Within r²SCAN+rVV10 shifted to the HSE06 gap, triclinic C16H15BrN2S2 (P-1) is found to have a zero-frequency electronic refractive index of 1.89, a high-frequency dielectric constant ε∞ of 3.58, a real part of the complex refractive index at 589 nm of 1.97, a birefringence in the long-wavelength limit of 0.512, a Δn at 589 nm of 0.635 and a V-number of 13.

SrAu2SiSe4 (I222) was studied in r²SCAN+rVV10 shifted to the HSE06 gap, where its zero-frequency electronic refractive index equals 2.67, its high-frequency dielectric constant ε∞ equals 7.13, its real part of the complex refractive index at 589 nm equals 2.92, its birefringence in the long-wavelength limit equals 0.246, its Δn at 589 nm equals 0.301 and its lowest photon energy with direct absorption coefficient α_dir ≥ 1 μm⁻¹ equals 2.57 eV.

monoclinic C2H6N4S2 (C2/c) was studied in r²SCAN+rVV10 shifted to the HSE06 gap, where its zero-frequency electronic refractive index equals 1.86, its high-frequency dielectric constant ε∞ equals 3.45, its real part of the complex refractive index at 589 nm equals 1.91, its birefringence in the long-wavelength limit equals 0.295, its Δn at 589 nm equals 0.333 and its V-number equals 24.

Within r²SCAN shifted to the HSE06 gap, monoclinic U2NpN6 (uranium neptunium nitride) (C2/m) is found to have a zero-frequency electronic refractive index of 3.94, a high-frequency dielectric constant ε∞ of 15.5, a real part of the complex refractive index at 589 nm of 4.89, a birefringence in the long-wavelength limit of 0.352, a Δn at 589 nm of 0.975 and a lowest photon energy with direct absorption coefficient α_dir ≥ 1 μm⁻¹ of 1.66 eV.

monoclinic C4H6N7NaO2 (P21/c) was studied in r²SCAN+rVV10 shifted to the HSE06 gap, where its zero-frequency electronic refractive index equals 1.71, its high-frequency dielectric constant ε∞ equals 2.93, its real part of the complex refractive index at 589 nm equals 1.74, its birefringence in the long-wavelength limit equals 0.235, its Δn at 589 nm equals 0.256 and its V-number equals 32.

Within r²SCAN+rVV10 shifted to the HSE06 gap, monoclinic SI2O6 (C2/c) is found to have a zero-frequency electronic refractive index of 2.16, a high-frequency dielectric constant ε∞ of 4.68, a real part of the complex refractive index at 589 nm of 2.29, a birefringence in the long-wavelength limit of 0.498, a Δn at 589 nm of 0.600 and a V-number of 11.

PbS (P63/mmc) was studied in r²SCAN+rVV10 shifted to the HSE06 gap, where its zero-frequency electronic refractive index equals 3.56, its high-frequency dielectric constant ε∞ equals 12.7, its real part of the complex refractive index at 589 nm equals 4.31, its birefringence in the long-wavelength limit equals 0.625, its Δn at 589 nm equals 0.232 and its lowest photon energy with direct absorption coefficient α_dir ≥ 1 μm⁻¹ equals 0.95 eV. Measurements on PbS (Fm-3m) find a refractive index of 4.2 (mean over infrared transmission region) and an electronic permittivity of 17 (infrared refractive index).

BiCuP2Se6 (P-31c) was studied in r²SCAN shifted to the HSE06 gap + SOC, where its zero-frequency electronic refractive index equals 3.26, its high-frequency dielectric constant ε∞ equals 10.7, its real part of the complex refractive index at 589 nm equals 3.43, its birefringence in the long-wavelength limit equals 0.673, its Δn at 589 nm equals 0.798 and its lowest photon energy with direct absorption coefficient α_dir ≥ 1 μm⁻¹ equals 1.54 eV.

rhombohedral Sr3YRhO6 (strontium yttrium rhodium oxide) (R-3c) was studied in r²SCAN shifted to the HSE06 gap, where its zero-frequency electronic refractive index equals 2.03, its high-frequency dielectric constant ε∞ equals 4.12, its real part of the complex refractive index at 589 nm equals 2.08, its birefringence in the long-wavelength limit equals 0.110, its Δn at 589 nm equals 0.123 and its V-number equals 30.

triclinic Bi2AuPuO8 (bismuth gold plutonium oxide) (P-1) was studied in r²SCAN shifted to the HSE06 gap, where its zero-frequency electronic refractive index equals 2.46, its high-frequency dielectric constant ε∞ equals 6.06, its real part of the complex refractive index at 589 nm equals 2.68, its birefringence in the long-wavelength limit equals 0.471, its Δn at 589 nm equals 0.578 and its lowest photon energy with direct absorption coefficient α_dir ≥ 1 μm⁻¹ equals 2.42 eV.

C11H21AlO6 (P-1) was studied in r²SCAN+rVV10 shifted to the HSE06 gap, where its zero-frequency electronic refractive index equals 1.54, its high-frequency dielectric constant ε∞ equals 2.36, its real part of the complex refractive index at 589 nm equals 1.55, its birefringence in the long-wavelength limit equals 0.044, its Δn at 589 nm equals 0.046 and its V-number equals 59.

Within r²SCAN shifted to the HSE06 gap, monoclinic Fr2GeB4O9 (C2) is found to have a zero-frequency electronic refractive index of 1.63, a high-frequency dielectric constant ε∞ of 2.65, a real part of the complex refractive index at 589 nm of 1.64, a birefringence in the long-wavelength limit of 0.027, a Δn at 589 nm of 0.028 and a V-number of 71.

monoclinic RbLiSnSe2 (rubidium lithium tin selenide) (C2/m) was studied in r²SCAN+rVV10 shifted to the HSE06 gap, where its zero-frequency electronic refractive index equals 2.46, its high-frequency dielectric constant ε∞ equals 6.07, its real part of the complex refractive index at 589 nm equals 2.80, its birefringence in the long-wavelength limit equals 0.425, its Δn at 589 nm equals 0.699 and its lowest photon energy with direct absorption coefficient α_dir ≥ 1 μm⁻¹ equals 2.23 eV.

monoclinic Pb2Cd(BO3)2 (C2/m) was studied in r²SCAN shifted to the HSE06 gap, where its zero-frequency electronic refractive index equals 2.10, its high-frequency dielectric constant ε∞ equals 4.41, its real part of the complex refractive index at 589 nm equals 2.16, its birefringence in the long-wavelength limit equals 0.152, its Δn at 589 nm equals 0.175 and its V-number equals 24.

monoclinic KNaPbS2 (potassium sodium lead sulfide) (C2/m) was studied in r²SCAN+rVV10 shifted to the HSE06 gap, where its zero-frequency electronic refractive index equals 2.18, its high-frequency dielectric constant ε∞ equals 4.77, its real part of the complex refractive index at 589 nm equals 2.36, its birefringence in the long-wavelength limit equals 0.136, its Δn at 589 nm equals 0.197 and its lowest photon energy with direct absorption coefficient α_dir ≥ 1 μm⁻¹ equals 2.54 eV.

Within r²SCAN+U shifted to the HSE06 gap, orthorhombic Na2InVF8 (sodium indium vanadium fluoride) (Cmmm) is found to have a zero-frequency electronic refractive index of 1.44, a high-frequency dielectric constant ε∞ of 2.07, a real part of the complex refractive index at 589 nm of 1.45, a birefringence in the long-wavelength limit of 0.063, a Δn at 589 nm of 0.067 and a V-number of 72.

tetragonal K2Sc2P2O (I4/mmm) was studied in r²SCAN shifted to the HSE06 gap, where its zero-frequency electronic refractive index equals 2.81, its high-frequency dielectric constant ε∞ equals 7.90, its real part of the complex refractive index at 589 nm equals 3.12, its birefringence in the long-wavelength limit equals 0.287, its Δn at 589 nm equals 1.036 and its lowest photon energy with direct absorption coefficient α_dir ≥ 1 μm⁻¹ equals 0.94 eV.

cubic Cs2TlIrI6 (cesium thallium iridium iodide) (Fm-3m) was studied in r²SCAN+rVV10 shifted to the HSE06 gap, where its zero-frequency electronic refractive index equals 2.43, its high-frequency dielectric constant ε∞ equals 5.91, its real part of the complex refractive index at 589 nm equals 2.92, its lowest photon energy with direct absorption coefficient α_dir ≥ 1 μm⁻¹ equals 2.30 eV, its calculated absorption edge offset above Eg equals 0.05 eV and its lowest photon energy with direct absorption coefficient α_dir ≥ 10 μm⁻¹ equals 2.55 eV.

triclinic C24H20N2O10Pb2 (P-1) was studied in r²SCAN+rVV10 shifted to the HSE06 gap, where its zero-frequency electronic refractive index equals 1.82, its high-frequency dielectric constant ε∞ equals 3.30, its real part of the complex refractive index at 589 nm equals 1.86, its birefringence in the long-wavelength limit equals 0.174, its Δn at 589 nm equals 0.196 and its V-number equals 24.

Within r²SCAN+rVV10 shifted to the HSE06 gap, tetragonal Tl4InI5 (thallium indium iodide) (I4/m) is found to have a zero-frequency electronic refractive index of 2.45, a high-frequency dielectric constant ε∞ of 6.00, a real part of the complex refractive index at 589 nm of 2.71, a birefringence in the long-wavelength limit of 0.003, a Δn at 589 nm of 0.014 and a lowest photon energy with direct absorption coefficient α_dir ≥ 1 μm⁻¹ of 2.29 eV.

monoclinic Al(HPO4)(H2PO4)·4H2O (P21) was studied in r²SCAN+rVV10 shifted to the HSE06 gap, where its zero-frequency electronic refractive index equals 1.54, its high-frequency dielectric constant ε∞ equals 2.36, its real part of the complex refractive index at 589 nm equals 1.54, its birefringence in the long-wavelength limit equals 0.034, its Δn at 589 nm equals 0.035 and its V-number equals 96.

triclinic NaAuSiH6 (P1) was studied in r²SCAN+rVV10 shifted to the HSE06 gap, where its zero-frequency electronic refractive index equals 1.81, its high-frequency dielectric constant ε∞ equals 3.28, its real part of the complex refractive index at 589 nm equals 1.87, its birefringence in the long-wavelength limit equals 0.065, its Δn at 589 nm equals 0.089 and its V-number equals 19.

orthorhombic K4TlCl5 (potassium thallium chloride) (Immm) was studied in r²SCAN shifted to the HSE06 gap + SOC, where its zero-frequency electronic refractive index equals 1.67, its high-frequency dielectric constant ε∞ equals 2.80, its real part of the complex refractive index at 589 nm equals 1.71, its birefringence in the long-wavelength limit equals 0.029, its Δn at 589 nm equals 0.039 and its V-number equals 27.

triclinic C8H6EuNO8 (P-1) was studied in r²SCAN+rVV10 shifted to the HSE06 gap, where its zero-frequency electronic refractive index equals 1.72, its high-frequency dielectric constant ε∞ equals 2.94, its real part of the complex refractive index at 589 nm equals 1.77, its birefringence in the long-wavelength limit equals 0.343, its Δn at 589 nm equals 0.393 and its V-number equals 11.

monoclinic BaCa2CoF8 (barium calcium cobalt fluoride) (P2/m) was studied in r²SCAN+U shifted to the HSE06 gap, where its zero-frequency electronic refractive index equals 1.52, its high-frequency dielectric constant ε∞ equals 2.30, its real part of the complex refractive index at 589 nm equals 1.52, its birefringence in the long-wavelength limit equals 0.012, its Δn at 589 nm equals 0.012 and its V-number equals 83.

Within r²SCAN+rVV10 shifted to the HSE06 gap, orthorhombic Sm2Te2S (Cmcm) is found to have a zero-frequency electronic refractive index of 2.98, a high-frequency dielectric constant ε∞ of 8.87, a real part of the complex refractive index at 589 nm of 3.58, a birefringence in the long-wavelength limit of 0.157, a Δn at 589 nm of 0.786 and a lowest photon energy with direct absorption coefficient α_dir ≥ 1 μm⁻¹ of 1.83 eV.

ZnGaAsS (R3m) was studied in r²SCAN shifted to the HSE06 gap, where its zero-frequency electronic refractive index equals 2.74, its high-frequency dielectric constant ε∞ equals 7.53, its real part of the complex refractive index at 589 nm equals 3.03, its birefringence in the long-wavelength limit equals 0.091, its Δn at 589 nm equals 0.173 and its lowest photon energy with direct absorption coefficient α_dir ≥ 1 μm⁻¹ equals 2.04 eV.

rhombohedral Ag2Mn3Cl8 (silver manganese chloride) (R-3m) was studied in r²SCAN+U shifted to the HSE06 gap, where its zero-frequency electronic refractive index equals 1.83, its high-frequency dielectric constant ε∞ equals 3.37, its real part of the complex refractive index at 589 nm equals 1.87, its birefringence in the long-wavelength limit equals 0.010, its Δn at 589 nm equals 0.012 and its V-number equals 36.

CeAl2PuO6 (C2) was studied in r²SCAN+U shifted to the HSE06 gap, where its zero-frequency electronic refractive index equals 2.07, its high-frequency dielectric constant ε∞ equals 4.27, its real part of the complex refractive index at 589 nm equals 2.14, its birefringence in the long-wavelength limit equals 0.040, its Δn at 589 nm equals 0.063 and its lowest photon energy with direct absorption coefficient α_dir ≥ 1 μm⁻¹ equals 2.69 eV.

trigonal K6TlBr8 (potassium thallium bromide) (P-31m) was studied in r²SCAN+rVV10 shifted to the HSE06 gap, where its zero-frequency electronic refractive index equals 1.97, its high-frequency dielectric constant ε∞ equals 3.87, its real part of the complex refractive index at 589 nm equals 1.27, its birefringence in the long-wavelength limit equals 0.074, its Δn at 589 nm equals 0.105 and its lowest photon energy with direct absorption coefficient α_dir ≥ 1 μm⁻¹ equals 0.81 eV.

Within r²SCAN+rVV10 shifted to the HSE06 gap, monoclinic C7H6ClNO5 (P21) is found to have a zero-frequency electronic refractive index of 1.76, a high-frequency dielectric constant ε∞ of 3.09, a real part of the complex refractive index at 589 nm of 1.80, a birefringence in the long-wavelength limit of 0.457, a Δn at 589 nm of 0.500 and a V-number of 26.

trigonal Cs3Tl2NpCl9 (cesium thallium neptunium chloride) (P-3m1) was studied in r²SCAN+rVV10 shifted to the HSE06 gap, where its zero-frequency electronic refractive index equals 1.84, its high-frequency dielectric constant ε∞ equals 3.40, its real part of the complex refractive index at 589 nm equals 1.88, its birefringence in the long-wavelength limit equals 0.015, its Δn at 589 nm equals 0.147 and its lowest photon energy with direct absorption coefficient α_dir ≥ 1 μm⁻¹ equals 1.73 eV.